Computed values

La8LuSc7SbAsSe12S8Br2 [P1] | G0W0 with spin-orbit coupling | computed energy gap 2.3 eV
Ti₂ZrMoSe₈ [C2/m, monoclinic], 2D form, thickness of 2 layers | HSEsol | computed energy gap 0.0 eV
magnesium tetraphosphide [P2₁/c, monoclinic] | HSE06 | computed energy gap 1.2 eV
smithsonite (zinc(II) carbonate) [R3̄c, rhombohedral], under an applied pressure of 6 GPa | MVS | computed energy gap 4.8 eV
AgCdGaTe₃ [C222₁, orthorhombic] | HSE06 | computed energy gap 1.2 eV
NBrCl [P1̄, triclinic], +0.8% (100) biaxial strain | GW (G0W0@HSE06) | computed energy gap 5.0 eV
TiSb(PO₄)₃ [R3c, rhombohedral] | r2SCAN | computed energy gap 3.4 eV
Cs2Sc2TiSe6 [C2/m] | HSE06 | computed energy gap 1.4 eV
Ta₃Sc₂Zn [P4/mmm, tetragonal] | LDA | computed energy gap 0.0 eV
SrWO4 [I41/amd] | HSE06 | computed energy gap 6.2 eV
SrCaPd₂In₄Si₂ [C2, monoclinic] | HSE06 | computed energy gap 0.0 eV
Pb₂CdSnTe₄ [R3̄m, rhombohedral] | r2SCAN | computed energy gap 0.3 eV
Na₂ZnSn₂As₄ [P4̄m2, tetragonal] | HSE06 | computed energy gap 0.0 eV
CuAsO₄ [C2/m, monoclinic] | HSE06 | computed energy gap 2.2 eV
CsScSe₄ [P4/nbm, tetragonal] | r²SCAN+rVV10 | computed energy gap 0.5 eV
Ac2GeI2 [R-3m] | HSE06 | computed energy gap 0.9 eV
SrNb₂V₂O₁₁ [Cm, monoclinic] | GW (G0W0@r²SCAN) | computed energy gap 4.0 eV; vs expt.: band gap 2.01 eV (powder, UV-vis diffuse reflectance)
Cu2ZrSn2S5 [C2/m] | HSE06 | computed energy gap 0.7 eV
Anh-B (Mg₁₄Si₅O₂₄), +2% (001) biaxial strain | HSE06 | computed energy gap 6.4 eV
Ag₁₆Cu₈ReP₇Se₃₂ [P1, triclinic] | r2SCAN | computed energy gap 0.5 eV
MgHf [P-3m1] | r2SCAN | computed energy gap 0.0 eV
YbFeIn₂ [Cmcm, orthorhombic] | r2SCAN | computed energy gap 0.0 eV
ScSH [P6̄m2, hexagonal], (112̄0) facet, 5.2 Å thick film | HSE06 | computed energy gap 1.8 eV
CaTiSiO5 [C2/c] | r2SCAN | computed energy gap 3.5 eV
Tl₃Ca₄O₉ [C2/m, monoclinic] | r²SCAN+rVV10 | computed energy gap 0.0 eV
Cr₂Mn [C2/m, monoclinic], +1.5% (010) biaxial strain | r2SCAN | computed energy gap 0.0 eV
Sn₀.₆₁₉Hf₀.₃₈₁O₂ [P4₂/mnm, tetragonal], randomly substituted solid solution | HSE06 | computed energy gap 3.9 eV
HfPd₂In, (110) surface slab, thickness ≈ 10 Å, Mg substituted for the outermost In | HSE06 | computed energy gap 0.0 eV
cadmium monoxide [Pm3̄n, cubic] | HSE06 | computed energy gap 1.6 eV; vs expt.: CdO (Fm-3m): band gap 0.84 eV (100 K, thermoreflectance)
Ba₃GeS₄ [P4/mmm, tetragonal] | BEEF-vdW | computed energy gap 1.5 eV
MgZnAl [Imma, orthorhombic] | r2SCAN | computed energy gap 0.0 eV
KLiSbBr₆ [P312, trigonal] | HSE06 | computed energy gap 0.7 eV